V₂Mo₈Al [C2/m] / r2SCAN / field gradient Vzz (V): -1.78 ×10²¹ V/m² / field gradient's asymmetry (V): 0.49 / quadrupole coupling size (V): 2.23 MHz / highest NQR line (V): 0.467 MHz / field gradient Vzz (Al): 0.10 ×10²¹ V/m² / field gradient's asymmetry (Al): 0.02
MnMoN₂ [Pbcm] / r2SCAN / calculated least direct gap slope with log volume: 3.41 eV / log moment slope with log volume: 0.46 / hydrostatic bulk modulus: 252 GPa
LuSc₃(BO₃)₄ [P1̄] / r2SCAN / mean Bader charge (Lu): 2.29 e / mean Bader charge (Sc): 2.19 e / mean Bader charge (B): 2.42 e / mean Bader charge (O): -1.55 e
Na₂Sc₂NpS₆ [C2/m] / HSE06 / calculated least direct gap: 2.98 eV
RbLi(NH₂)₂ [Pnma] / r²SCAN and r²SCAN+rVV10 / electronic permittivity: 2.77 / ionic permittivity: 5.36 / refractive index: 1.66 / birefringence: 0.032 / reflectance below the gap: 0.062 / electronic polarisability: 7.26 Å³ per formula unit
Ta₆CrMo₅ [Immm], +3% biaxial strain in (010), no Poisson relaxation / r2SCAN (remark: doubtful) / energy relative to the unstrained cell: 46.43 meV/atom
CeAc₂NiO₆ [C2/m] / r²SCAN+U shifted to the HSE06 gap / refractive index at long wavelengths: 2.10 / electronic permittivity: 4.40 / refractive index at 589 nm: 2.15 / birefringence at long wavelengths: 0.051 / birefringence at 589 nm: 0.055 / Abbe number: 30
BaMnAsO₆ [P312], calculated at 300 K / r²SCAN+U (remark: metallic, and in good metals electrons carry most of the heat; the lattice part leaves out scattering by electrons, so may be too high) / lattice thermal conductivity (a): 5.0 W/(m K) / lattice thermal conductivity (b): 5.0 W/(m K) / lattice thermal conductivity (c): 3.2 W/(m K)
Ti₄C₃N [Pm3̄m] / HISS / density of states within about 0.2 eV of the Fermi level: 0.144 states/eV per atom
Nb2Ir2GaSb [I-42d], interstitial H / HSE06 / transition level above valence band (+1/0): 0.97 eV / transition level below conduction band (+1/0): 0.00 eV
La₂Ir [P3̄m1] / r2SCAN (remark: without LO-TO splitting) / highest zone-center phonon frequency: 138 cm-1
AgMgCl₄ [P2₁/c] / r²SCAN+rVV10 / electron mass (at 11° from [10−1]): 7.0 m_e / electron mass (along b): 12 m_e / electron mass (at 30° from the normal to the bc plane): 15 m_e
Tl₂Hg₃Se₄ [C2/c] / HSE06 / calculated least direct gap: 1.91 eV; vs experimental value: optical gap = 1.57 eV (at an unstated temperature)
stannite Cu2HgGeS4 [I-42m], (110) surface, ending in half a plane of Cu over S / r2SCAN / surface energy: 0.57 J/m2
NiAs-type ScTe [P6₃/mmc], wavelength: 633, thickness: 10 / r2SCAN / contrast of the reflectance between polarisations at 633 nm: 11 points
Sc₃ZrO [Cm] / r2SCAN / states at the Fermi level: 0.59 per eV per atom
CoZn2Ga [Cmmm] / r2SCAN / largest atomic moment: 0.71 μB / magnetisation: 0.11 T / size of the spin polarisation at Fermi level: 2 % / lead of parallel spins over the best other order: 10 meV per magnetic atom
amorphous Ti₇.₄Ta₇.₁Te₁₇.₇O₆₇.₈ / r²SCAN+rVV10 (remark: a learned potential made the glass) / harmonic heat capacity (500 K): 0.448 J/(g K) / harmonic heat capacity (600 K): 0.463 J/(g K)
Y₈CoAl₃ [P6₃mc] / r2SCAN / energy above hull: 0.0 meV/atom / cohesive energy: 4.33 eV/atom / density: 4.51 g/cm³
monoclinic Gd₂MoO₆ / PBEsol+U / highest polar longitudinal frequency: 857 cm-1
LaMgIrZn₂ [Imm2] / r2SCAN / width of hyperbolic range: 0.00 eV / mean interband ε2 from 800 to 2500 nm: 50
Hf₅Cu₃ [P4/mmm] / r2SCAN / states at the Fermi level per eV per atom of its element (Hf 5d): 0.71 / states at the Fermi level per eV per atom of its element (Cu 3d): 0.13
Pm-3m TbHg(110) on I41/amd YPO4(110) / r²SCAN+rVV10 / shortest distance across: 2.38 Å / interface dipole: 0.24 eV
CaInBi [Pnma] / r²SCAN+rVV10 / states at the Fermi level per eV per atom of its element (Ca 3d): 0.14 / states at the Fermi level per eV per atom of its element (In 5s): 0.10 / states at the Fermi level per eV per atom of its element (In 5p): 0.24 / states at the Fermi level per eV per atom of its element (Bi 6s): 0.031 / states at the Fermi level per eV per atom of its element (Bi 6p): 0.16
NbRuP [Pnma] / r2SCAN / shear modulus: 124 GPa / Young's modulus: 323 GPa / Poisson ratio: 0.30 / density: 8.84 g/cm³ / hydrostatic bulk modulus: 267 GPa / universal anisotropy index: 0.13
BeTe [R3̄m] / r²SCAN+rVV10 / highest phonon frequency: 515 cm-1 / highest longitudinal phonon frequency at gamma: 488 cm-1 / mean phonon frequency: 256 cm-1 / Debye temperature of the mean phonon frequency: 491 K / widest phonon gap: 193 cm-1 / zero point energy: 47.6 meV/atom
InSnSb [P3m1], +1.5% uniaxial strain along [0001] / PBEsol / lowest optical phonon at the zone centre (negative if imaginary): 84.09 cm⁻¹
CrPd₄Cu [P4/mmm] / r2SCAN / quadrupole coupling size (Cu): 4.90 MHz / highest NQR line (Cu): 2.45 MHz
Li₄Ho₃SbSe₈ [R3̄m] / r²SCAN shifted to the HSE06 gap / refractive index at 589 nm (across c): 3.12 / refractive index at 589 nm (along c): 2.86
zincblende GeSi, tantalum-for-germanium substitution / r²SCAN with HSE06 band edges / transition level above valence band (+1/0): 0.19 eV / transition level below conduction band (+1/0): 0.91 eV / transition level above valence band (0/-1): 0.55 eV / transition level below conduction band (0/-1): 0.55 eV
BaIrIn₂ [R3m], (112̄0) surface plane, 7.0 Å thin film / HSEsol (remark: doubtful: it includes the strain energy of another functional's geometry) / surface energy: 0.77 J/m2
Ni3IrZn [P21/c] / r2SCAN / resistivity times mean free path along worst axis: 17.1 ×10⁻¹⁶ Ω m² / spin polarisation of current: 30 %